Simulation summary

| Compound | Symmetry | System | Theory | Remark | Result | lab value |
|---|---|---|---|---|---|---|
| BaZr₂N₃ | #71 | - | r²SCAN | - | bare intraband plasma frequency ħω_p 3.12 eV; minimum unscreened plasma energy over polarizations 2.60 eV; lowest-energy plasmon 12.80 eV; total solar absorptance of an opaque surface 69 %; T_vis of a 10 nm film 74 %; width of the hyperbolic frequency range 0.00 eV | - |
| KNd(SO4)2 | P-1 | at 300 K | r²SCAN | - | median mean free path of heat-carrying phonons 5.8 nm; median group velocity of heat-carrying phonons 2.3 km/s; median lifetime of heat-carrying phonons 2.2 ps | - |
| Ca3Mo2O7 | Cc | - | r²SCAN+U | - | stiffness matrix element C46 -3.5 GPa | - |
| Pb₂ZrTiO₆ (PZT 50/50) | #99 | - | r²SCAN | - | cell volume per atom 13.7 A^3/atom | - |
| GeV₂O₄F₂ | #62 | - | r²SCAN+U | - | rms vibrational amplitude of O in the a direction at 298 K 0.076 angstrom; rms vibrational amplitude of O in the b direction at 298 K 0.072 angstrom; rms displacement of O along c at 298 K 0.081 angstrom; rms vibrational amplitude of F in the a direction at 298 K 0.106 angstrom; rms vibrational amplitude of F in the b direction at 298 K 0.095 angstrom; rms displacement of F along c at 298 K 0.097 angstrom | - |
| V11Co | Immm | -1.2% uniaxial strain along [001] | r²SCAN | - | a-axis lattice constant 4.274 angstrom; lattice parameter b 5.938 angstrom; lattice parameter c 12.16 angstrom; theoretical density 6.665 g/cm3; average nearest-neighbour interatomic distance 2.499 angstrom; minimum first-shell coordination distance d_min of V 2.496 angstrom | - |
| Ti₄WCo₃ | #123 | - | r²SCAN | - | reflectivity (450 nm) 54 %; reflectivity (550 nm) 51 %; reflectivity (633 nm) 51 %; reflectivity (650 nm) 51 % | - |
| TaNb5Si2 | P-4m2 | - | GGA-PBEsol | - | density of states within about 0.4 eV of the Fermi energy 1.050 states/eV per atom; highest phonon frequency at q = 0 for the cell used in the calculation 271.2 1/cm; ΔE_mix vs. Pm-3n Nb₃Si and Pm-3n Ta₃Si 0.319 meV atom⁻¹ | - |
| NiRhPt₆ | #123 | - | r²SCAN | - | modulus of the Ni atomic spin moment with SO coupling 1.01 μB; modulus of the Rh atomic spin moment with SO coupling 0.81 μB; modulus of the Pt atomic spin moment with SO coupling 0.30 μB; total spin moment M_spin with spin–orbit coupling (SOC) 3.48 μB per formula unit | - |
| Y₇O₆F₉ | #5 | - | r²SCAN | - | cell volume per atom 13.2 A^3/atom | - |
| Ac₂SnO | #129 | - | r²SCAN+rVV10 | - | cell volume per atom 29.4 A^3/atom | - |
| Ba₂CuIn₃ | #8 | - | r²SCAN | - | plasma frequency 3.01 eV; root-mean-square Fermi velocity 3.86 ×10⁵ m/s; ρ·λ 24.8 ×10⁻¹⁶ Ω m²; minimum plasma frequency 2.81 eV; maximum Drude plasma frequency 3.24 eV; ρ × λ (best axis) 22.1 ×10⁻¹⁶ Ω m² | - |
| BaSrPtAg | F-43m | - | r²SCAN | - | calculated Eg^SOC 0.00 eV | - |
| AgScP₂O₇ | #5 | - | r²SCAN | signs depend on the cell's orientation | piezoelectric stress coefficient e14 -0.19 C/m²; piezoelectric stress coefficient e16 0.51 C/m²; piezoelectric stress coefficient e21 0.15 C/m²; piezoelectric stress coefficient e22 -0.01 C/m²; piezoelectric stress coefficient e23 0.07 C/m²; piezoelectric stress coefficient e25 0.08 C/m² | - |
| BaSrSn₂Sb | #44 | - | r²SCAN+rVV10 | - | magnitude of the Sr quadrupole coupling constant 33.5 MHz; highest Sr NQR frequency 5.53 MHz; electric field gradient Vzz at Sb 34.0 ×10²¹ V/m²; EFG asymmetry parameter η at the Sb site 0.44; magnitude of the Sb quadrupole coupling constant 447 MHz; highest Sb NQR frequency 129 MHz | - |
| SrIrAl | #129 | - | r²SCAN | - | Ir 5d orbital occupancy per atom 8.5; centroid of the occupied Ir 5d PDOS (EF = 0) -2.41 eV; Al 3p orbital occupancy per atom 2.1; centroid of the occupied Al 3p PDOS (EF = 0) -3.75 eV | - |
| MgSn(CO3)2 | R-3 | - | r²SCAN | - | in-plane (ab) electron effective mass 1.1 mₑ; electron mass parallel to the c-axis 6.3 mₑ | - |
| AuPO4 | C2/c | (001) surface, ending in half a plane of Au over O | r²SCAN | - | occupied surface-state energy relative to the VBM 0.15 eV; onset of empty surface states below the bulk CB edge 1.42 eV; isotropic part of the surface stress tensor (positive for tension) 0.0 N/m | - |
| Tl3ThF7 | Cmcm | - | r²SCAN | - | rms vibrational amplitude of Tl in the a direction at 298 K 0.177 angstrom; rms vibrational amplitude of Tl in the b direction at 298 K 0.167 angstrom; rms displacement of Tl along c at 298 K 0.136 angstrom; rms vibrational amplitude of Th in the a direction at 298 K 0.098 angstrom; rms vibrational amplitude of Th in the b direction at 298 K 0.094 angstrom; rms displacement of Th along c at 298 K 0.078 angstrom | - |
| LiFe2Cl6 | C2 | - | r²SCAN+U+rVV10 | - | electron mass parallel to the c-axis 7.5 mₑ | - |
| AlBiTe | #62 | - | evGW0@PBEsol | - | calculated Eg (direct) 1.630 eV; median ħω of optical transitions 3.879 eV | - |
| sphalerite zinc selenide | - | Al_Zn-Hᵢ associate | HSE | - | association energy (positive if bound) for Fermi level at the valence band maximum -0.49 eV; association energy (positive if bound) for Fermi level in the middle of the gap 0.04 eV; association energy (positive if bound) for Fermi level at the conduction band minimum 1.05 eV; association energy (positive if bound) for neutral pair from neutral constituents 2.27 eV | - |
| anti-Ruddlesden-Popper Ba₄Sb₂O | #139 | - | r²SCAN | - | cell volume per atom 36.5 A^3/atom | volume = 33.55 Å³/atom (diffraction) |
| La3CuO | Cmcm | - | r²SCAN | - | cohesive energy per atom 4.95 eV/atom; theoretical density 6.77 g/cm3 | - |
| TiNbZn₂ | #123 | - | r²SCAN | - | average volume of titanium atoms by Bader partitioning 11.2 Å^3; average volume of niobium atoms by Bader partitioning 17.5 Å^3; average volume of zinc atoms by Bader partitioning 16.6 Å^3 | - |
| Fe₈Pt | #139 | - | GGA-PBEsol | - | ρ(300 K) 9.1 μΩ cm | - |
| Zr₉In₂Sn | #123 | - | r²SCAN | metallic, and in good metals electrons carry most of the heat | ratio of bulk modulus to shear modulus 1.95; longitudinal acoustic velocity 4.86 km/s; transverse sound velocity 2.68 km/s; average elastic wave velocity vm 2.98 km/s; T_Debye 316 K; κph,min 0.72 W m⁻¹ K⁻¹ | - |
| chalcopyrite magnesium silicon phosphide | - | neutral V_Mg defect, Mg-rich regime | r²SCAN | - | ΔEf 4.29 eV | - |
| Zr₃Rh₂PdZn₃ | #189 | - | r²SCAN | - | electric field gradient Vzz at Pd 2.02 ×10²¹ V/m²; EFG asymmetry parameter η at the Pd site 0.00; magnitude of the Pd quadrupole coupling constant 32.2 MHz; highest Pd NQR frequency 9.66 MHz; electric field gradient Vzz at Zn 1.59 ×10²¹ V/m²; EFG asymmetry parameter η at the Zn site 0.92 | - |
| SiTe₂ (silicon ditelluride) | #122 | temperature: 300 | r²SCAN | - | maximum directional lattice thermal conductivity at room temperature from the Boltzmann transport equation with r2SCAN 3.62 W m⁻¹ K⁻¹; isotope-pure κph at room temperature, averaged over directions (BTE, r2SCAN) 3.38 W m⁻¹ K⁻¹; Γ_4ph/Γ_total of heat-carrying phonons at room temperature (r2SCAN, BTE) 10.0 %; phonon mean free path at which the normalized cumulative κL reaches 0.5 (BTE with r2SCAN, T = 300 K) 31.7 nm; lattice contribution to the thermal conductivity along a at room temperature (Boltzmann transport, r2SCAN functional) 3.09 W m⁻¹ K⁻¹; lattice contribution to the thermal conductivity along b at room temperature (Boltzmann transport, r2SCAN meta-GGA) 3.09 W m⁻¹ K⁻¹ | - |
| Rb₂HfTeO₆ | #225 | - | r²SCAN | - | effective mass of electrons 0.44 mₑ | - |
| Zn₂FeWO₆ | #1 | - | r²SCAN+U | - | ratio of bulk modulus to shear modulus 2.63; longitudinal acoustic velocity 5.78 km/s; transverse sound velocity 2.90 km/s; average elastic wave velocity vm 3.25 km/s; T_Debye 437 K; κph,min 1.3 W m⁻¹ K⁻¹ | - |